DFT results

[r2SCAN+rVV10] a-Al0.69Ti0.31O1.655 (remark: a learned potential made the glass): density = 3.47 g/cm3
[DFT-r2SCAN] Pd14ScZr in P4/mmm, no. 123: real part of the dielectric constant at a wavelength of 633 nm = 3.7, imaginary permittivity ε″ at 633 nm = 23
[DFT-HSE06] Cs4Ga2Se5 in P-1: calculated Eg = 3.25 eV
[r2SCAN+rVV10] Ge2I6Mn in P-31m, no. 162: sliding barrier ΔE_slide = 1.14 meV/Å², energy barrier for interlayer sliding at the more resistant gap if two exist = 1.14 meV/Å²
[r2SCAN+D4] Nb3Se5Cl7 in P21/m: calculated Eg^dir = 1.33 eV [experimental value: band gap = 1.49 eV (monoclinic, 300 K)]
[r2SCAN+rVV10 shifted to the HSE06 gap] C10H10Cl4CuN2S in P-1, no. 2: 589 nm refractive index along an indicatrix axis inclined at 22° to b = 1.71, refractive index n at 27° from [100] (λ = 589 nm) = 1.90, refractive index n for 589 nm light polarised at 15° to the c axis = 2.02
[DFT-r2SCAN] Ce2HLiO3 in Immm, no. 71: number of electrons in occupied 1s states per H atom = 1.3, occupied H 1s band centre relative to the VBM = -4.58 eV
[DFT-r2SCAN] Cs2Co3S4 in P63/mmc: energy above the ground-state hull = 26 meV per atom, cohesive energy per atom = 3.87 eV per atom, density = 4.25 g/cm3
[DFT-r2SCAN] DyHg2Sc in Fm-3m, no. 225: E_form = -0.54 eV per atom
[r2SCAN+rVV10] BiCl6LiSr in P-31c, no. 163: E_form = -1.93 eV per atom
[DD-RSH-CAM] GaPt2SbZr2 in I-42d, no. 122, Sb vacancy: (+1/0) CTL above the VBM = 0.52 eV, (+1/0) CTL below the CBM = 0.70 eV, (0/−1) CTL above the VBM = 0.72 eV, (0/−1) CTL below the CBM = 0.50 eV, (−1/−2) CTL above the VBM = 0.93 eV, (−1/−2) CTL below the CBM = 0.28 eV
[DFT-r2SCAN] Na2S2O6 in P-31m: average Bader volume of Na = 8.4 Å³, average Bader volume of S = 5.4 Å³, average Bader volume of O = 17.7 Å³
[r2SCAN+rVV10] CsCl-type potassium bromide: energy above the ground-state hull = 33 meV per atom, cohesive energy per atom = 3.15 eV per atom, density = 3.25 g/cm3 [experimental value: KBr (NaCl type, Fm-3m): cohesive energy = 3.08 eV per atom; KBr (cubic, Fm-3m): density = 2.75 g/cm³ (specific gravity)]
[r2SCAN shifted to the HSE06 gap] Sr4Al6PoO12 in I-43m: direct absorption onset at α = 10 μm⁻¹ = 4.05 eV, α_dir(589 nm) = 0.00 per μm, limiting efficiency of a 0.5-micrometre-thick solar cell based on the direct absorption spectrum = 2.4 %
[DFT-HSE06] Cs2Hg2SnBr4 in I4/mmm: calculated energy gap including spin-orbit interaction = 0.00 eV
[DFT-r2SCAN] ScAlTeO6 in P-31c: mean atomic volume = 10.8 Å³ per atom
[r2SCAN+U] Na2SrCoO4 in I-4: E_form = -1.80 eV per atom
[r2SCAN+U+rVV10] CrF6Y in C2/m, no. 12: ∂Eg/∂p = 19.2 meV/GPa, calculated slope of Eg versus the natural logarithm of volume = -0.71 eV, calculated volume deformation potential of the minimum direct band gap = -0.10 eV, normalized volume derivative of the magnetic moment, (V/M)(dM/dV) = 0.02, B = 36.8 GPa
[r2SCAN+rVV10] α-Co2Si (100)/orthorhombic Ni2Si (100) stack: interface separation energy = 5.95 J m⁻², shortest interatomic distance across the interface = 2.25 angstrom, junction contact potential = -0.612 eV
[DFT-r2SCAN] AlIr2Zr in P4/mmm, no. 123 (remark: metallic, and in good metals electrons carry most of the heat): bulk/shear modulus ratio = 2.26, longitudinal sound velocity = 5.18 km/s, shear-wave speed cs = 2.73 km/s, Debye sound velocity vD = 3.05 km/s, Debye temperature = 364 K, theoretical minimum κL = 0.95 W m-1 K-1
[rVV10] Sb2Se2Te in R-3m, no. 166: wavenumber of the lowest-lying optical phonon at the Brillouin zone centre (negative if imaginary) = 42.68 1/cm
[DFT-r2SCAN] Ge5Rh9Y4 in R-3m, no. 166, (10-11) slab, terminated by a half-occupied layer of Y over Rh, Y and Ge: WF = 3.56 eV
[r2SCAN+U] F8Ga2Ti in C2/m, no. 12: Ga–F nearest-neighbor distance = 1.86 angstrom, Ti–F nearest-neighbor distance = 1.88 angstrom
[DFT-r2SCAN] In4IrRhSc2 in Amm2, no. 38: Sc–Ir nearest-neighbor distance = 2.69 angstrom, Sc–Rh nearest-neighbor distance = 2.70 angstrom, Rh–In nearest-neighbor distance = 2.75 angstrom, Ir–In nearest-neighbor distance = 2.76 angstrom
[HSE12] K4Sb2Zn in R-3m, no. 166, (11-20) slab, slab thickness = 11.9 Å: calculated minimum vertical band gap = 1.346 eV
[GFN1-xTB (tight binding)] wurtzite AlAs in P63mc, -1.2% uniaxial strain along [0001]: mean atomic volume = 21.6 Å³ per atom [experimental value: unstrained AlAs (F-43m): volume = 22.67 Å³/atom (diffraction)]
[DFT-r2SCAN] Bi2O6PdZr in C2, no. 5, hole trapped by its own lattice distortion: energy gain upon self-trapping = 0.19 eV, Et − Ev = 0.78 eV, lattice distortion energy = 0.59 eV
[DFT-HSE06] O2RbY in R-3m, no. 166: high-frequency dielectric constant = 3.30, index of refraction = 1.82, double refraction = 0.082, R (below Eg) = 0.084, optical polarizability = 7.09 Å³ per formula unit
[DFT-r2SCAN] CMgTiZr2 in P4/mmm, no. 123: free-carrier plasma frequency = 1.62 eV, root-mean-square Fermi velocity = 2.51 ×10⁵ m/s, product of electrical resistivity ρ and carrier mean free path λ = 52.2 ×10⁻¹⁶ Ω m², smallest intraband plasma frequency = 1.35 eV, plasma frequency along the direction where it is highest = 1.74 eV, product of bulk resistivity and mean free path (ρ0λ) along the optimal axis = 49.2 ×10⁻¹⁶ Ω m²
[r2SCAN+U] CoSnF6 in R-3: magnitude of the Co spin magnetic moment with spin-orbit coupling = 2.66 Bohr magnetons
[DFT-r2SCAN] Mo3RuV4 in Pmmm, no. 47: density of states at the Fermi energy = 0.50 per eV per atom
[r2SCAN+D3(BJ)-ATM] ordered InSe0.75S0.25 in R3m, no. 160: calculated minimum vertical band gap = 0.922 eV